DFT results

Boltzmann equation in PET-MAD, on a structure that the potential relaxed and DFT didn't predicts that tetragonal Th2O2SeS [P4/nmm] (temperature: 300) has a share of the lattice thermal conductivity that is tunnelling between modes at 300 K by the Boltzmann equation in a learned potential of 2 %, a share of the heat-carrying phonons' scattering that is by four-phonon collisions at 300 K by the Boltzmann equation in a learned potential of 3 % and a free path beyond which half of the heat is carried at 300 K by the Boltzmann equation in a learned potential of 19.9 nm.
DFT (r2SCAN) gives tetragonal Ba2ZnI4F2 [P-4m2] a bulk modulus of 13 GPa.
MACE-MPA-0 (machine-learned potential) predicts that monoclinic ordered GaSbSe1.5Te1.5 [C2/m] has a lowest optical phonon at the zone centre (negative if imaginary) of -104.0 cm⁻¹.
r²SCAN+rVV10 gives rhombohedral CsAgF6 [R-3] a volume of 16.6 Å³/atom.
r²SCAN+U predicts that monoclinic La2MnVO6 [P21/c] has a density of 6.37 g/cm³ and an energy above competing phases of -2 meV/atom.
DFT-PBE predicts that the (100) face of orthorhombic Ni2InBi [Pmn21] (6.1 Å film) has a density of states within about 0.2 eV of the Fermi level of 0.774 states/eV per atom.
PBE+D3(BJ) gives rhombohedral zinc silicon nitride (ZnSiN2) [R3m] an elastic Debye temperature of 660.1 K.
r²SCAN, of the electrons alone gives TlNbI6 [R-3] a birefringence of 0.109 and a refractive index of 3.252.
DFT-PBE predicts that cubic ferrous tungstate (FeWO4) [F-43m] has a largest atomic moment of 3.19 μB, a magnetisation of 0.29 T, a size of the spin polarisation at Fermi level of 100 % and a lead of parallel spins over the best other order of 29 meV per magnetic atom. In experiments on FeWO4 (P2/c), the ordered moment is 4.75 μB (for Fe, at 30 K, by neutron diffraction, on a powder).
the Bethe-Salpeter equation (on r²SCAN's bands) predicts that Rb2KBiBr6 [Fm-3m] has a binding energy of the lowest singlet exciton by the Bethe-Salpeter equation of 0.990 eV, a height of the first bright exciton above the lowest singlet of 0.000 meV and a height of the lowest singlet exciton above the lowest triplet of 737.4 meV.
DFT-PBE gives monoclinic InScO3 [C2/m] a hole mass (harmonic mean over directions) of 2.632 m_e.
PBEsol+DMFT at 600 K with a fixed double counting, paramagnetic predicts that Sr2CuO2Cl2 [I4/mmm] (double counting: fixed, kelvin: 600) has a paramagnet's gap by DMFT of 0.0 eV, a mass enhancement by DMFT of 2.7, an electronic heat capacity coefficient γ by DMFT, per formula unit of 6.0 mJ/(mol K²), a paramagnet's largest lasting local moment along one axis by DMFT of 0.3 μB and a largest instantaneous local moment along one axis by DMFT of 0.80 μB. When Sr2CuO2Cl2 (I4/mmm) is measured, the optical gap is 2.0 eV (roughly, at the peak of the charge-transfer exciton, at an unstated temperature, from the optical absorption spectrum).